Simulation summary

Calculations on PbBiSn$_{2}$Ag$_{12}$ [I4/mmm, #139] with GGA-PBEsol yield a volume of 19 Å³ per atom.
Calculations on TbNiIn2 [Cmcm, #63] with r²SCAN yield a volume of 21 Å³ per atom.
With HSE, we obtain for portlandite CaO$_{2}$H$_{2}$ a volume of 11 Å³ per atom. Measurements on it find a volume of 11.04 Å³/atom (diffraction).
Calculations on Sr$_{2}$Ca$_{2}$AsBiO [I4mm, #107] with GGA-PBEsol yield a volume of 26 Å³ per atom.
With TM, we obtain for ordered Mg$_{0.25}$Zn$_{0.75}$F$_{2}$ [Immm, #71] a volume of 11 Å³ per atom.
With r²SCAN, we obtain for CuCoNa$_{2}$H$_{6}$ [P$\bar{3}$m1, #164] a volume of 10 Å³ per atom.
With TM, we obtain for Pt$_{3}$SrSi$_{2}$ [P6/mmm, #191] a volume of 17 Å³ per atom.
Calculations on EuKSiSe$_{4}$ [P2$_{1}$/m, #11] with r²SCAN+rVV10 yield a volume of 28 Å³ per atom.
With TM, we obtain for MgLaScCd [F-43m] (+2% uniaxial strain along [100]) a volume of 26 Å³ per atom.
With HSE, we obtain for InBiSe$_{2}$ [R$\bar{3}$m, #166] a volume of 29 Å³ per atom.
With r²SCAN+rVV10, we obtain for SnScBa$_{2}$Te$_{5}$ [Cmc2$_{1}$, #36] a volume of 35 Å³ per atom.
With r²SCAN+U, we obtain for CoSr$_{2}$PoO$_{6}$ [P2$_{1}$/c, #14] a volume of 13 Å³ per atom.
With HSE06+D3(BJ), we obtain for InTe$_{2}$ [Pa$\bar{3}$, #205] a volume of 32 Å³ per atom.
With GGA-PBEsol, we obtain for Zn4Sn3SiP8 [C2] (-1.2% biaxial strain in the (001) plane) a volume of 21 Å³ per atom.
With r²SCAN, we obtain for Sr3Mg3SeTeS4 [C2] a volume of 24 Å³ per atom.
Calculations on SnNb$_{2}$Hf [P4/mmm, #123] with r²SCAN yield a volume of 20 Å³ per atom.
With PET-OMat-S (machine-learned potential), we obtain for Zn$_{2}$CuHf [F$\bar{4}$3m, #216] a volume of 15 Å³ per atom.
With r²SCAN, we obtain for ordered Al$_{0.5}$In$_{0.5}$N [P$\bar{4}$m2, #115] a volume of 13 Å³ per atom.
With MACE-MPA-0 (machine-learned potential), we obtain for Sc2Al [P63/mmc] a volume of 21 Å³ per atom.
Calculations on InTi$_{5}$ [P$\bar{6}$2m, #189] (+1% biaxial strain in the (0001) plane) with r²SCAN yield a volume of 18 Å³ per atom.
With r²SCAN, we obtain for rhombohedral BiAgSe$_{2}$ [R$\bar{3}$m, #166] a volume of 25 Å³ per atom. Experiment gives it a volume of 24.77 Å³/atom (diffraction).
Calculations on TiAg$_{2}$BaF$_{8}$ [P2/m, #10] (-1.5% biaxial strain in the (100) plane) with r²SCAN+rVV10 yield a volume of 15 Å³ per atom.
Calculations on Ir$_{4}$AgS$_{8}$ [C2/m, #12] with r²SCAN yield a volume of 18 Å³ per atom.
With vdW-DF-cx, we obtain for CuTa$_{2}$ [Fmmm, #69] a volume of 16 Å³ per atom.
Calculations on AlFe$_{4}$VSi$_{2}$ [R$\bar{3}$m, #166] with r²SCAN yield a volume of 11 Å³ per atom.
With GGA-PBEsol, we obtain for ordered Sn$_{0.125}$Si$_{0.875}$ [P$\bar{4}$m2, #115] (+1.2% biaxial strain in the (001) plane) a volume of 22 Å³ per atom.
With r²SCAN, we obtain for Nb$_{9}$TiBa$_{4}$O$_{18}$ [P4/mmm, #123] a volume of 13 Å³ per atom.
Calculations on Pt19Ge12 [C2] with r²SCAN yield a volume of 17 Å³ per atom.
With r²SCAN, we obtain for SnSrLiN [I4mm, #107] a volume of 20 Å³ per atom.
With GGA-PBEsol, we obtain for HoNaS$_{2}$ [R$\bar{3}$m, #166] (remark: not the ground state) a volume of 22 Å³ per atom. Experimentally, HoNaS2 (R-3m) has a volume of 22.39 Å³/atom (293 K, diffraction).
Calculations on hexagonal TiB$_{2}$ (+2.4% uniaxial strain along [11-20]) with PET-OMat-S (machine-learned potential) yield a volume of 9 Å³ per atom. Experiment gives unstrained TiB2 (P6/mmm) a volume of 8.55 Å³/atom (diffraction).
Calculations on In2S3 [Imm2] (+1% uniaxial strain along [100]) with r²SCAN yield a volume of 27 Å³ per atom. Experiment gives unstrained In2S3 (R-3c) a volume of 21.83 Å³/atom (diffraction).